First-principles data

compound; space group; system; expt.; functional; remark; result
InAgTeSe; I2₁2₁2₁, #24; -; -; r2SCAN+rVV10; -; "vibrational free energy at 50 K 18 meV/atom; vibrational free energy at 100 K 10 meV/atom; vibrational free energy at 200 K -21 meV/atom; vibrational free energy at 298 K -64 meV/atom; vibrational free energy at 600 K -238 meV/atom; vibrational free energy at 1000 K -530 meV/atom"
film of a-La₀.₉Y₀.₁O₁.₅ on 4H-SiC; -; -; -; dielectric-dependent PBE0; a learned potential made the glass; calculated E_g,ins 5.12 eV
CuNdS₂; P2₁/c, #14; -; -; DFT (r2SCAN); 4f levels left out; "energy above the convex hull 0.0 meV/atom; density 5.66 g/cc"
PuCeBr₆; C2/m, #12; -; -; r2SCAN+rVV10; -; "energy above the convex hull 81 meV/atom; crystal binding energy relative to isolated atoms 4.10 eV per atom; density 4.97 g/cc; formation enthalpy with spin-orbit coupling -1.965 eV per atom"
NpCaNaBr₆; P3̄1c, #163; -; -; r2SCAN+U; -; "main component V_zz of the EFG tensor at Na 0.037 ×10²¹ V/m²; EFG asymmetry (Na) 0.00; unsigned quadrupole coupling constant (QCC) of Na 0.094 MHz; highest nuclear quadrupole resonance frequency of sodium 0.047 MHz; main component V_zz of the EFG tensor at Ca 0.42 ×10²¹ V/m²; EFG asymmetry (Ca) 0.00"
bastnaesite CeCO₃F; -; -; volume 11.90 Å³/atom (diffraction); r2SCAN+U; -; V/N 11.9 Å3/atom
Mg₂Ba₂As₂O; I4/mmm, #139; -; -; DFT (PBEsol); -; formation energy from the elements -1.47 eV per atom
tetragonal TiSrO₃; -; vacant Ti site; -; DFT (r2SCAN); "sensitive to the host's soft mode; the perfect host can distort, which the reference lacks; v_Ti can rearrange into a lower defect"; "metastable E(-2/-1) - E_VBM 0.69 eV; metastable E(-3/-2) - E_VBM 0.67 eV; metastable E(-4/-3) - E_VBM -0.08 eV"
Cu₂Te₂Se₅; C2/m, #12; -; -; r2SCAN+rVV10; "has imaginary modes; may be too low, without LO-TO splitting"; phonon cut-off frequency ν_max 226 cm-1
TaZnO₃; P1̄, #2; -; -; DFT (r2SCAN); -; calculated bandgap energy 2.10 eV
Ag₃TlS₂; Pbcn, #60; -; -; hybrid DFT (HSE06); -; calculated bandgap energy 1.41 eV
Al₄Pt₄Sc₃; Immm, #71; -; -; DFT (r2SCAN); -; "shortest Pt–Al bond length 2.51 angstrom; shortest Sc–Pt bond length 2.91 angstrom"
CuRuSc₂; P4/mmm, #123; -; -; DFT (r2SCAN); -; "hyperbolic window width 0.00 eV; mean imaginary dielectric constant ε₂ due to interband transitions at wavelengths of 800 to 2500 nm 21"
Y₂CaH₈; Immm, #71; -; -; hybrid DFT (HSE06); -; "calculated minimum direct band gap 2.36 eV; calculated fundamental gap including spin–orbit effects 1.31 eV"
Ir₇Ho₄Ge₆; Im3̄m, #229; -; -; DFT (r2SCAN); -; "unscreened Drude plasma energy 2.54 eV; ħω of the lowest plasmon 17.73 eV; solar absorptance at zero transmittance 54 %; VLT (10 nm film) 18 %; mean imaginary dielectric constant ε₂ due to interband transitions at wavelengths of 800 to 2500 nm 12"
(010) double perovskite MnNiBi₂O₆ surface; P2₁/c, #14; O-terminated, with O beneath; -; r2SCAN+U; -; isotropic part of the surface stress tensor (positive for tension) 0.2 N/m